Q: What does rSCAN give for an ultrathin sheet of ordered MoS1.5Se0.5?
A: The theoretical smallest direct gap is 1.666 eV.

Q: What does WC give for fluorite-type BaF2 ([001] axis strained uniaxially by +1.2%)?
A: The theoretical smallest direct gap is 6.896 eV.
In the lab, unstrained BaF2 (fluorite, Fm-3m) shows a smallest direct gap of 11.0 eV (single crystal, Γ15-Γ1 interband transition, above exciton peak, reflection spectra).

Q: What does DFT-r2SCAN give for GaAl2As2Sb [I-4m2]?
A: The theoretical smallest direct gap is 1.379 eV.

Q: What does HSE06@PBE give for monoclinic ordered Sn0.5Ge0.5S [No. 11]?
A: The theoretical smallest direct gap is 1.525 eV.

Q: What does DFT-HSE06 give for LiZnPS4 [I-4]?
A: The theoretical smallest direct gap is 4.236 eV.

Q: What does HSE06@PBE give for tetragonal Al2 As3 Ga1 [No. 119] (with the lattice vectors of GaAl2P3)?
A: The theoretical smallest direct gap is 2.226 eV.

Q: What does GLLB-SC give for CaMg2N2 [P-3m1] (-1.6% biaxial strain in the (0001) plane)?
A: The theoretical smallest direct gap is 4.427 eV.
When unstrained CaMg2N2 (trigonal P-3m1) is measured, the band gap is 3.2 eV (powder, 300 K, diffuse reflectance).

Q: What does PBE+D3 give for zinc-blende AlSb (-3% (110) biaxial strain)?
A: The theoretical smallest direct gap is 1.464 eV.
Measurements on unstrained AlSb (zincblende, F-43m) find a smallest direct gap of 2.3 eV (295 K, critical point E0, electroreflectance).